DFT results

wurtzite InN (P63mc), -1.6% biaxial strain in the (0001) plane | PBEsol | elastic stiffness coefficient c44 44.38 GPa | strain energy per atom 6.465 meV/atom | half-trace of the in-plane stress tensor (compression negative) -4.207 GPa | Voigt-Reuss-Hill Poisson ratio ν_VRH 0.340 | longitudinal sound speed in the polycrystalline material 5.574 km s⁻¹ | polycrystalline transverse sound velocity 2.744 km s⁻¹ [expt.: InN (P63mc): C44 = 55 GPa (film, grazing-incidence inelastic x-ray scattering)]
tungsten sulfide WS4 (Cm, monoclinic) | r2SCAN+D4 | net magnetic moment μ 0.00 μB per atom
InAl2P2As (P3m1) | PBEsol (remark: doubtful) | low-frequency dielectric constant 12.3
GaBPSb (P3m1, trigonal) | PET-OMAD-S (machine-learned potential) | volume 18.9 A^3/atom
cassiterite (tin(IV) oxide), -2.4% biaxial strain in the (001) plane | r2SCAN | m_e* 0.22 m₀ [expt.: unstrained SnO2 (P42/mnm): electron mass = 0.3 m_e (density-of-states)]
rubidium sodium niobium oxide RbNaNb2O6 (Amm2, orthorhombic) | r2SCAN | formation energy -2.71 eV per atom
hexagonal close-packed metallic silver, +1% biaxial strain in the (0001) plane, other dimensions held | PBEsol (remark: doubtful) | strain energy per atom 2.520 meV/atom
CdI2-type stannic selenide, two-dimensional (2D) nanosheet, 2 layers | PBE+D3(BJ) | cleavage energy E_cl 0.37 J m⁻²
Rb2PtI4Cl2 (I4/mmm, tetragonal) | HSE06 | volume 38.8 A^3/atom
hafnium tin antimonide Hf5Sn2Sb2 (Cmcm, orthorhombic) | r2SCAN+rVV10 | D_calc 11.87 g/cc | cohesive energy (E_coh) 5.64 eV per atom | density of states at the Fermi energy 0.305 per eV per atom
NiO2 (nickel(IV) oxide) (Pnnm, orthorhombic) | r2SCAN | formation energy -0.79 eV per atom
NaLuW2O8 (NaLuW) (I-4, tetragonal) | PBEsol | D_calc 7.90 g/cc
chalcopyrite CuInSe2 (I-42d), (110) surface, 10.2 Å film | LDA | surface electron affinity (EA) 4.64 eV [expt.: CuInSe2 (chalcopyrite, I-42d): surface electron affinity = 4.58 eV (300 K)]
schafarzikite-type MnSb2O4 | r2SCAN | net magnetic moment μ 0.00 μB per atom
CoCuAl3 intermetallic (P3m1, trigonal) | EAM (force field) | lowest zone-centre optic mode frequency (negative when imaginary) 106.6 cm⁻¹
WO(P2O7) (C2/m) | r2SCAN+rVV10 | volume 12.1 A^3/atom
lithium lead fluoride LiPbF3 (Pm-3m, cubic), on the lattice of LiBaF3 | PET-MAD-S 1.6 (machine-learned potential) | lowest zone-centre optic mode frequency (negative when imaginary) -113.3 cm⁻¹
BeZnSeTe (R3m, rhombohedral) | MACE-MPA-0 (machine-learned potential) | volume 23.3 A^3/atom
antiperovskite La3InC | r2SCAN | D_calc 6.20 g/cc | energy above the convex hull of competing phases 10 meV/atom | density of states at the Fermi energy 0.54 per eV per atom
ZrNb3C4 (Pm-3m) | LDA | formation energy -0.74 eV per atom
strontium magnesium oxide SrMgO2 (P4/mmm, tetragonal) | rigid-ion Morse (force field) | volume 14.0 A^3/atom
LaPd2In (Fm-3m) | r2SCAN | D_calc 9.08 g/cc | energy above the convex hull of competing phases 104 meV/atom | cohesive energy (E_coh) 4.38 eV per atom | density of states at the Fermi energy 0.56 per eV per atom
ThBiSb (I4/mmm) | r2SCAN+rVV10 | net magnetic moment μ 0.00 μB per atom
thallium cadmium chloride Tl2CdCl4 (P4/mmm, tetragonal) | r2SCAN+rVV10 | formation energy -1.19 eV per atom
Na5LiB2P4 (P21) | r2SCAN+rVV10 | D_calc 1.75 g/cc | energy above the convex hull of competing phases 43 meV/atom | cohesive energy (E_coh) 3.32 eV per atom
Ni2CoTeO6 (R3) | r2SCAN | net magnetic moment μ 0.00 μB per atom
LiBiSn2Te4 (C2/m) | r2SCAN+rVV10 | lowest optical phonon frequency 24 cm⁻¹ | highest Γ-point phonon frequency including LO–TO splitting 203 cm⁻¹
rubidium copper oxide RbCuO2 (Cmcm, orthorhombic), no spin | r2SCAN | formation energy -1.14 eV per atom
GaAs:Zn (N_Zn = 10^19.39 cm⁻³, T_growth = 900 °C, anion share = 1) | VASP (PBEsol with hybrid band edges) | log10 p (cm^-3) 19.29 | common logarithm of the compensating charge per cubic centimetre 18.71 | log₁₀ of the solute saturation concentration in cm⁻³ 20.17 | supersaturation (μ − μ_sat) -0.352 eV
RbKP3 (Fmmm) | r2SCAN | formation energy -0.57 eV per atom
GaSCl (Pnnm, orthorhombic) | an independent-particle absorption spectrum (r2SCAN+D4, shifted to HSE06's gap) | E(α = 1 μm⁻¹) 4.44 eV | independent-particle electronic dielectric constant 4.16 | variation of the optical absorption onset with polarisation 0.03 eV | calculated absorption onset relative to the band gap 0.11 eV
Na3Sb2Br9 (C2, monoclinic) | r2SCAN | D_calc 3.57 g/cc | energy above the convex hull of competing phases 59 meV/atom | cohesive energy (E_coh) 2.56 eV per atom